DD-r2SCANH with spin-orbit coupling gives GaMg₂CuSe₄ (I-4) an excess of the smallest direct bandgap over the fundamental bandgap at the DD-r2SCANH level of 0.00 eV.
DFT (PBEsol) predicts that Mg2Ni (Fm-3m) has an average volume per atom of 18.7 Å3/atom. Experiment gives Mg2Ni (P6222) a volume of 17.25 Å³/atom (diffraction).